triclinic RhY₁₁F₃₆ (space group P1) was studied in PBE0, where its total magnetic moment per atom equals 0.00 μ_B/atom.
Within r2SCAN+U, monoclinic Gd₃VO₈H₃ (space group P2₁/m) is found to have an energy above the ground-state hull of 0.0 meV atom⁻¹ and a ρ_calc of 6.44 g/cm³.
Experiment gives CaF2 (Fm-3m) a volume of 13.50 Å³/atom (100 K, diffraction). cubic CaF₂ was studied in r2SCAN, where its mean atomic volume equals 13.4 Å³ per atom.
Pᵢ in hexagonal GaP (in the growth that favours it most) was studied in r2SCAN with HSE06 band edges, where its defect formation enthalpy with the Fermi energy at midgap equals 3.60 eV.
K2LiGaF6 (space group Fm-3m) was studied in r2SCAN + spin-orbit coupling, where its ΔSO equals 0.033 eV, its valence-band spin-splitting energy equals 0.00 meV, its valence-band spin-splitting coefficient α equals 0.00 eV Å, its energy separation of the spin-split conduction bands equals 0.00 meV and its spin-splitting coefficient αCB equals 0.00 eV Å.
Within HSE06, Sn(C)-P(C) in cubic C (space group Fd-3m) is found to have a net spin magnetic moment ms at defect charge +1 of 0 μB.
Within r2SCAN+rVV10, a tetragonal OsAl₂(001)/cubic Bi₁₂SiO₂₀(100) junction is found to have a work of separation of 2.24 J m⁻² and a minimum distance across the interface d_min of 1.75 angstrom.
monoclinic CrSrF₅ (space group C2/c) was studied in r2SCAN+U, where its effective mass of electrons along the crystallographic c axis equals 0.75 m0 and its electron effective mass me* along the b direction equals 14 m0.
Within r2SCAN, LaRu (space group P63/mmc) is found to have a Ru quadrupolar coupling constant CQ (absolute value) of 61.8 MHz and a highest ν_NQR(Ru) of 18.5 MHz.
Within HSE06, N(S) in orthorhombic Y₂S₃ (space group Pnma) (site 4c at 0.12 0.25 0.94) is found to have a (+1/-1) charge transition level above the VBM of 1.01 eV and a (+1/-1) charge transition level below the CBM of 0.44 eV.
Within r2SCAN, trigonal In₂Zn₂CaBa (space group P-3m1) is found to have an Im ε_inter at ħω = 0.5 eV of 6.9, an Im ε_inter at ħω = 0.75 eV of 18, an Im ε_inter at ħω = 1 eV of 32, an Im ε_inter at ħω = 1.25 eV of 27, an Im ε_inter at ħω = 1.5 eV of 24 and an Im ε_inter at ħω = 2 eV of 20.
KS3 (space group P21/c) was studied in r2SCAN+rVV10, where its elastic constant C44 equals 8.4 GPa, its elastic constant C55 equals 5.3 GPa, its elastic constant C66 equals 5.1 GPa, its elastic constant C15 equals -1.2 GPa, its elastic constant C25 equals -0.4 GPa and its elastic constant C35 equals 2.3 GPa.
Within r2SCAN, the (001) facet of tetragonal SnMg₂O₄ (space group P4₁22) (terminated by half a plane of Mg, with MgSnO₄ beneath, from the bulk band edges) is found to have a conduction band minimum below the vacuum level of 2.81 eV.
The (010) facet of orthorhombic HgLiI₃ (space group Cmc2₁) was studied in r2SCAN+rVV10, where its E_surf equals 0.10 J m⁻².
Within r2SCAN, triclinic GaFeY₄ (space group P-1) is found to have an elastic constant C44 of 28.5 GPa, an elastic constant C55 of 22.6 GPa, an elastic constant C66 of 15.1 GPa, an elastic constant C14 of -5.8 GPa, an elastic constant C15 of -13.7 GPa and an elastic constant C16 of 1.0 GPa.
orthorhombic InCsF₄ (space group Pbcm) was studied in r2SCAN, where its energy above the ground-state hull equals 0.0 meV atom⁻¹, its cohesive energy of the solid equals 4.04 eV/atom and its ρ_calc equals 4.80 g/cm³.
Within r2SCAN, tetragonal AgCuBa (space group I-4m2) is found to have a maximum ρλ over the transport axes of 29.4 ×10⁻¹⁶ Ω m².
The 193Ir Mössbauer spectrum of Fr2NaIrF6 (space group Fm-3m) was studied in r2SCAN, where its Ir Mössbauer isomer shift with respect to iridium metal equals -3.13 mm/s and its iridium quadrupole splitting Δ equals 0.00 mm/s.
Within r2SCAN, Ge on Si's site next to interstitial H in β-Si3N4 (space group P63/m) is found to have an Eb (positive means attraction) for Ge(Si)⁰ + Hᵢ⁺¹ → (Ge(Si)–Hᵢ)⁺¹ of 0.07 eV and an Eb (positive means attraction) for Ge(Si)⁰ + Hᵢ⁻¹ → (Ge(Si)–Hᵢ)⁻¹ of 0.79 eV.
Within r2SCAN+rVV10, triclinic LiC₂HO₄·H₂O (space group P1) is found to have a NN H–O separation of 0.98 angstrom, a NN C–O separation of 1.21 angstrom and a NN Li–O separation of 2.00 angstrom.
Within r2SCAN, Mg4Zn2Al (space group R-3m) is found to have a NN Mg–Zn separation of 2.73 angstrom and a NN Mg–Al separation of 2.89 angstrom.
I substituting for Te (site 1 of 3) in a sheet of Ta2Te3 (1 in 18) was studied in HSE06, where its ΔE_sub equals 0.60 eV.
cubic ZnCuCoTi (space group F-43m) was studied in GAM (remark: doubtful; without LO-TO splitting), where its top zone-centre optical mode equals 273 cm-1.
Within r2SCAN, orthorhombic NiMgCa (space group Pnma) is found to have a maximum ρλ over the transport axes of 19.2 ×10⁻¹⁶ Ω m².